Computed values

Calculations on PdCuAsO(100) surface (P4/nmm) (film thickness 7.8 Å) with LDA yield an electron work function of 5.30 eV.
With r2SCAN, we obtain for IrAl₄Ge(101) surface (I4₁/amd) (terminated by 2 Al, with Ir beneath) an electron work function of 4.14 eV.
With vdW-DF3-opt2, we obtain for InNiGe(110) surface (F4̄3m) (film thickness 10.4 Å) an electron work function of 4.68 eV.
Calculations on Sr₄AgZn₃(001) surface (Pmm2) (Sr-terminated, with Zn, Zn, Sr, Sr and Zn beneath) with r2SCAN yield an electron work function of 2.39 eV.
With r2SCAN, we obtain for CaLaPtCu(011) surface (Amm2) (La-terminated, with Cu beneath) an electron work function of 2.40 eV.
With r2SCAN, we obtain for L12 TiPt₃(221) surface (Pm3̄m) an electron work function of 4.80 eV. Measurements on TiPt3 (Pm-3m) find a work function of 5.02 eV (single crystal, (111) face, ultraviolet photoelectron spectroscopy).
Calculations on In₅S₈(331) surface (F4̄3m) (terminated by a half-occupied layer of S, with In beneath) with r2SCAN yield an electron work function of 5.60 eV.
With r2SCAN, we obtain for DyFe₄Al₈(110) surface (I4/mmm) (terminated by 2 Al, with 2 Al and DyFe₂ beneath) an electron work function of 4.50 eV.
With r2SCAN, we obtain for BaMn₃O₆(110) surface (C2/m) (BaO-terminated, with 2 O beneath) an electron work function of 3.65 eV.
Calculations on LaRu₄Sb₁₂(110) surface (Im3̄) (terminated by a half-occupied layer of Sb, with Sb beneath) with r2SCAN yield an electron work function of 4.58 eV.
Calculations on GdCu₂Si₂(001) surface (I4/mmm) (Gd-terminated, with Si beneath) with r2SCAN yield an electron work function of 2.27 eV.
With HSE06, we obtain for ordered ScPtGa₁.₅Al₀.₅(010) surface (Cm) (film thickness 8.4 Å) an electron work function of 4.43 eV.
Calculations on Cu₃SiO₄(112) surface (I4̄2m) (terminated by a half-occupied layer of O, with Cu₃Si beneath) with r2SCAN yield an electron work function of 6.29 eV.
Calculations on a (100) surface slab of Ti₇Nb₃ (ca. 13 Å thick, in the ordered crystal's own setting, outermost Ti sites occupied by Zr) with PBEsol yield an electron work function of 3.59 eV.
Calculations on Hf₃Ni₂Si₃(131) surface (Cmcm) (nonmagnetic calculation) with r2SCAN yield an electron work function of 4.36 eV.
Calculations on the (001) surface of NaPd3Hg5 (P4/nmm) with r2SCAN yield an electron work function of 3.05 eV.
Calculations on CaRuNiSi₂(100) surface (I4̄m2) (film thickness 4.0 Å) with BEEF-vdW yield an electron work function of 4.38 eV.
With r²SCAN+rVV10, we obtain for mitrofanovite Pt₃Te₄(0001) surface (R3̄m) (Te-terminated, with Pt beneath) an electron work function of 4.66 eV.
With r2SCAN, we obtain for the (100) surface of L10 CuAu (P4/mmm) (ending in Au over Cu) an electron work function of 5.05 eV.
Calculations on A15 Mo₃Ir(210) surface with r2SCAN yield an electron work function of 4.47 eV.
With r2SCAN, we obtain for Ho₆TlGa₂(110) surface (Immm) an electron work function of 3.59 eV.
Calculations on the (0001) surface of Sc5Bi3S (P63/mcm) (ending in Sc (out of Sc2S) over Sc3Bi3) with r2SCAN yield an electron work function of 2.93 eV.
With r2SCAN, we obtain for the (11-20) surface of Hf5Al3N (P63/mcm) an electron work function of 4.53 eV.
With r2SCAN, we obtain for the (001) surface of Fe2Al3 (I4/mmm) an electron work function of 3.28 eV.
With r²SCAN+rVV10, we obtain for the (111) surface of SrPd2Sn4 (Cmcm) an electron work function of 3.39 eV.
Calculations on CaHf₂Rh₃(001) surface (P4/mmm) (terminated by a half-occupied layer of Ca, with Rh beneath) with r2SCAN yield an electron work function of 2.03 eV.
Calculations on the (0001) surface of hcp Au (P63/mmc) (ending in Au over Au) with r2SCAN yield an electron work function of 5.22 eV. Experimentally, Au (Fm-3m) has a work function of 4.9 eV (value at 0 K).
With r2SCAN, we obtain for the (001) surface of LaPdO3 (Pnma) (ending in 2 O over O) an electron work function of 5.25 eV.
With r2SCAN, we obtain for the (010) surface of B33 HfPt (Cmcm) an electron work function of 4.10 eV.
With r2SCAN, we obtain for Zr₂CuGe₄(041) surface (Cmcm) an electron work function of 4.79 eV.
Calculations on the (001) surface of FeNi (C2/m) (ending in Ni over Fe) with r2SCAN yield an electron work function of 4.58 eV.
With r2SCAN, we obtain for the (20-1) surface of CrRh2Se4 (C2/m) (ending in Se over Rh, Se and Cr) an electron work function of 4.93 eV.